DFT results

LiYS2 (P4/mmm); hybrid DFT (HSE06); cell length a: 3.901 Å; cell length c: 5.281 Å; D_calc: 3.305 g cm⁻³; average nearest-neighbour interatomic distance: 2.640 Å
AgCrF₅ (Immm, no. 71), spins ferromagnetic; DFT (PBEsol); cell length a: 3.791 Å; lattice parameter b: 6.544 Å; cell length c: 8.157 Å; D_calc: 4.183 g cm⁻³; average nearest-neighbour interatomic distance: 1.893 Å
Ti₈FeCo₃In₄ (P1, no. 1); DFT (r2SCAN); cell length a: 6.176 Å; lattice parameter b: 6.443 Å; cell length c: 7.601 Å; D_calc: 6.694 g cm⁻³; average nearest-neighbour interatomic distance: 2.445 Å; minimum distance from In to its nearest neighbors: 2.685 Å
Y₅Ge₃ (Fmmm, no. 69); DFT (r2SCAN); cell length a: 11.00 Å; lattice parameter b: 11.00 Å; cell length c: 13.32 Å
α-KYbW₂O₈; r²SCAN+rVV10; cell length a: 10.549 Å; lattice parameter b: 10.220 Å; cell length c: 7.455 Å; angle between the a and c axes: 130.61 °
LaCr₄Se₈ (R3̄m, no. 166), vanadium substitutional on Cr (site 2 of 2), 1 in 8; DFT (PBEsol); cell length a: 7.213 Å; cell length c: 20.29 Å; average distance from the dopant site to its 6 nearest neighbors: 2.533 Å; change in average atomic volume: 0.007 %
ErPdBi (F-43m); HSE06+D3; cell length a: 6.508 Å [measured: a = 6.595 Å (300 K, powder X-ray diffraction)]
L12 Au₃Cu, Al substitutional on Au, 1 in 24; DFT (r2SCAN); cell length a: 4.004 Å; average distance from the dopant site to its 12 nearest neighbors: 2.787 Å; change in average atomic volume: -0.578 %
AgCd₂InS₄ (I4̄2m, no. 121); DFT (r2SCAN); cell length a: 5.893 Å; cell length c: 11.52 Å; D_calc: 4.779 g cm⁻³; average nearest-neighbour interatomic distance: 2.505 Å; minimum distance from Cd to its nearest neighbors: 2.546 Å; maximum first-shell bond length around cadmium: 2.546 Å
alpha-GeTe (R3m); r²SCAN+D4; cell length a: 4.178 Å; cell length c: 11.107 Å [measured: a = 4.162, c = 10.672 Å (polycrystal, 295 K, XRD)]
Ag₄Br₃I (I4̄2m, no. 121); DFT (r2SCAN); cell length a: 6.331 Å; cell length c: 12.64 Å; D_calc: 5.231 g cm⁻³; average nearest-neighbour interatomic distance: 2.727 Å; average bond length from Ag to its 4 closest atoms: 2.741 Å
delafossite CuAlO₂ (R3̄m, no. 166); revPBE+D3; cell length a: 2.840 Å; cell length c: 17.058 Å [measured: a = 2.858, c = 16.958 Å (delafossite)]
Mg₄ZnS₂Se₃ (Imm2, no. 44), -1.5% biaxial strain in the (001) plane; DFT (r2SCAN); cell length a: 4.023 Å; lattice parameter b: 20.13 Å; cell length c: 5.884 Å; D_calc: 3.232 g cm⁻³; average nearest-neighbour interatomic distance: 2.442 Å; minimum distance from Se to its nearest neighbors: 2.469 Å
Ge₅Si (P31m, no. 157), P substitutional on Si, 1 in 6; DFT (r2SCAN); cell length a: 6.888 Å; cell length c: 6.519 Å; average distance from the dopant site to its 4 nearest neighbors: 2.400 Å; change in average atomic volume: 0.170 %
AuSn₂ (Pnnm, no. 58), +3% biaxial strain in the (010) plane; DFT (r2SCAN); cell length a: 5.606 Å; lattice parameter b: 6.714 Å; cell length c: 4.125 Å; D_calc: 9.291 g cm⁻³; average nearest-neighbour interatomic distance: 2.748 Å; minimum distance from Au to its nearest neighbors: 2.748 Å [measured: unstrained AuSn2 (ε, orthorhombic, Pbca): density 10.07 g/cm³]
AgIBr₂ (C2/m, no. 12), Zn substitutional on Ag, 1 in 8; DFT (r2SCAN); cell length a: 7.439 Å; lattice parameter b: 4.212 Å; cell length c: 8.077 Å; average distance from the dopant site to its 6 nearest neighbors: 2.698 Å; change in average atomic volume: -0.877 %